[CHGNet 0.3.0 (machine-learned potential)] K2NiPbO4 (P2/m): volume = 15 Å³/atom
[DFT-r2SCAN] Pd2B (palladium boride) (I4/mcm): volume = 12 Å³/atom; vs lab value: Pd2B (Pnnm): volume 12.47 Å³/atom (diffraction)
[DFT-r2SCAN] GaZrSe (I4/mmm): reflectance (450 nm) = 41 %, reflectance (550 nm) = 42 %, reflectance (633 nm) = 46 %, reflectance (650 nm) = 47 %
[r2SCAN+rVV10] ZnSb4(NH3)6S7 (P-1): field gradient Vzz (Zn) = 0.71 ×10²¹ V/m², field gradient's asymmetry (Zn) = 0.70, quadrupole coupling size (Zn) = 2.10 MHz, highest NQR line (Zn) = 0.585 MHz
[DFT-r2SCAN] Ra2Sc2O5 (radium scandium oxide) (Pbam): mean electron mass = 1.20 m_e
[r2SCAN with HSE06 band edges] forsterite (Mg2SiO4), Pr atom occupying a Mg lattice site (PrMg), Wyckoff 4c, x = 0.22, y = 0.25, z = 0.49, in the chemical potential limit that most favors the defect (remark: further charges may be stable): formation energy with Fermi level in mid gap = 0.66 eV
[r2SCAN+rVV10] C24H22N2O22V2 (P-1): energy above hull = 129 meV/atom, cohesive energy = 5.23 eV/atom, density = 1.92 g/cm³
[DFT-HSE06] K3Ba2UO6 (C2/m): sizes of the largest moments within atomic spheres (U) = 0.89 μB
[r2SCAN+rVV10 and r2SCAN] Cs2AgSbCl6 double perovskite: mean longitudinal polar phonon = 25 meV
[r2SCAN+rVV10] non-crystalline Ge9Sb15Te56S20 (remark: a learned potential made the glass; this method failed its lab check; its conductivities tend to be low): Allen-Feldman thermal conductivity (100 K) = 0.124 W/(m K), Allen-Feldman thermal conductivity (150 K) = 0.129 W/(m K), Allen-Feldman thermal conductivity (200 K) = 0.131 W/(m K), Allen-Feldman thermal conductivity (250 K) = 0.132 W/(m K), Allen-Feldman thermal conductivity (400 K) = 0.133 W/(m K), Allen-Feldman thermal conductivity (500 K) = 0.133 W/(m K)
[r2SCAN+U] Zn3MnO4 (Pmn21): electron density of states mass = 0.10 m_e, effective density of conduction states at 300 K = 8.2e+17 per cm³, distance to the next conduction band of its spin = 4.44 eV, distance to the conduction bottom of the other spin = 0.37 eV, hole mass = 1.9 m_e, hole density of states mass = 1.5 m_e
[r2SCAN+rVV10] intermetallic Ba3Pt2Bi4 (C2/m): electrons per atom (filled shells, Bi 6p) = 3.9, band centre from the Fermi level (filled shells, Bi 6p) = -2.64 eV
[r2SCAN+SOC] Sr6ZrO8 (strontium zirconium oxide) (Fm-3m), electrons in the conduction band: highest power factor over relaxation time (300 K) = 13 ×10¹⁰ W/(m K² s), highest power factor over relaxation time (600 K) = 38 ×10¹⁰ W/(m K² s), highest power factor over relaxation time (900 K) = 68 ×10¹⁰ W/(m K² s)
[DFT-HSE06] alpha-quartz SiO2, Ge–N defect pair (GeSi–NO): binding energy (positive if they attract) (between neutral defects) = 0.31 eV
[DFT-r2SCAN] intermetallic HfNb2Mo3 (P4/mmm): elastic constant (C11) = 315 GPa, elastic constant (C12) = 150 GPa, elastic constant (C13) = 139 GPa, elastic constant (C33) = 301 GPa, elastic constant (C44) = 35.0 GPa, elastic constant (C66) = 36.5 GPa
[DFT-r2SCAN] La3Ti2N5 (lanthanum titanium nitride) (I4/mmm): volume = 15 Å³/atom